Calculated properties

formula, symmetry, system, expt., functional, remark, volume [Å³/atom]
tetragonal V4MnRu, "P4/mmm, tetragonal", -, -, MACE-MPA-0 (machine-learned potential), -, 13
hexagonal BaPb5, "P6/mmm, hexagonal", -, -, r2SCAN, -, 33
monoclinic Sr4CoNi3Ga8, "Cm, monoclinic", -, -, SevenNet-l3i5 (machine-learned potential), -, 21
orthorhombic Bi3RuO7, "C2221, orthorhombic", -, -, r2SCAN, -, 14
tetragonal La5LuIn2N2, "I4/mmm, tetragonal", -, -, r2SCAN, -, 26
tetragonal RhIrPt, "P4/nmm, tetragonal", -, -, r2SCAN, -, 14
ZrNb2ReS8, P3m1, -, -, r2SCAN+D3(BJ), -, 20
cubic Mn4FeRu3Ni4Al4, "P-43m, cubic", -, -, MACE-MPA-0 (machine-learned potential), -, 13
rhombohedral Y2Ti2Co15, "R-3m, rhombohedral", -, -, r2SCAN, -, 13
hexagonal YScNi4Ga2, "P-6m2, hexagonal", -, -, SevenNet-l3i5 (machine-learned potential), -, 16
orthorhombic W3O7(PO4), "P212121, orthorhombic", -, volume = 13.63 Å³/atom (diffraction), r2SCAN+U, -, 14
hcp Mg, P63/mmc, +1% biaxial strain in the (0001) plane, unstrained Mg (P63/mmc): volume = 23.24 Å³/atom (diffraction), TPSS, "doubtful: the k-mesh, or the interpolation on it, may be too coarse", 23